Calculated properties

Q: What does r2SCAN give for Al<sub>7</sub>Rh<sub>4</sub>La<sub>3</sub> [C2/m, #12]?
A: The unscreened intraband plasma energy is 3.38 eV, the minimum unscreened plasma energy over polarizations is 2.23 eV, the lowest bulk plasmon energy is 14.36 eV, the plasmonic figure of merit −ε′/ε″ at 633 nm is 0.29, the solar absorptivity of the opaque material is 38 % and the light transmittance τ<sub>v</sub> of a 10 nm layer is 24 %.

Task: estimate the r2SCAN result for GaRu<sub>3</sub>Ta<sub>2</sub> [Cmmm, #65].
Answer: shortest Ta–Ru distance 2.66 Å and shortest Ru–Ga distance 2.69 Å

As measured, SiO2 (amorphous) has an electron mass of 0.5 m_e (film, tunnelling effective mass, thermally grown thin oxide, Fowler-Nordheim tunnelling).
Q: What does r2SCAN give for zeolite SSZ-24 (SiO2) [P6/mcc]?
A: The m<sub>e</sub>* in the ab plane is 0.71 m_0 and the effective electron mass in the c direction is 0.59 m_0.

Task: estimate the HSE06 result for RhMn<sub>2</sub>S<sub>4</sub> [P4<sub>1</sub>22, #91].
Answer: calculated lowest direct bandgap 1.13 eV

Task: estimate the r2SCAN+rVV10 result for PtLa<sub>4</sub>AsTe<sub>2</sub> [P2/m, #10].
Answer: bulk modulus K 62 GPa

Q: What does DD-RSH-CAM give for Al substituting for Si (Al<sub>Si</sub>) in β-silicon nitride (remark: further charges may be stable)?
A: The full width at half maximum of the emission band at 300 K for electron capture at charge 0 is 0.73 eV.

Task: estimate the r2SCAN+rVV10 result for a Bi<sub>4</sub>Au<sub>3</sub>La<sub>3</sub>(2 1 1) slab [I-43d, #220] (top layer Bi, then La and, on the other side, top layer Au, then Bi).
Answer: γ<sub>avg</sub> 1.06 J/m2 and isotropic part of the mean tensile surface stress 1.0 N/m

In experiments on AgAlS2 (I-42d), the band gap is 3.13 eV (single crystal, room-temperature gap).
Q: What does B1WC give for chalcopyrite silver aluminum sulfide?
A: The calculated energy band gap is 3.04 eV.

Task: estimate the r2SCAN50+SOC result for C<sub>9</sub>H<sub>8</sub>INO<sub>2</sub>S [P-1, #2] (pressurized to 1.5 GPa).
Answer: calculated energy band gap 5.86 eV

Q: What does r2SCAN give for K2ScSbTe3S [Pm]?
A: The average high-frequency dielectric constant is 8.318 and the static refractive index n(0) averaged over directions is 2.884.

Task: estimate the r2SCAN+rVV10 result for I4/mcm Ir3Si(001) on Cmcm YGe(001).
Answer: work of separation W<sub>sep</sub> 3.88 J/m2, minimum atom–atom distance between film and substrate 2.39 Å and work function difference (Ir<sub>3</sub>Si minus YGe) 2.02 eV

Q: What does HSE06 + spin-orbit coupling give for Sn<sub>3</sub>As<sub>2</sub>Te<sub>2</sub>S<sub>4</sub> [R-3m, #166]?
A: The intrinsic a-axis thermopower at 300 K is 77 μV K⁻¹, the intrinsic a-axis thermopower at 600 K is 51 μV K⁻¹ and the intrinsic a-axis thermopower at 900 K is 28 μV K⁻¹.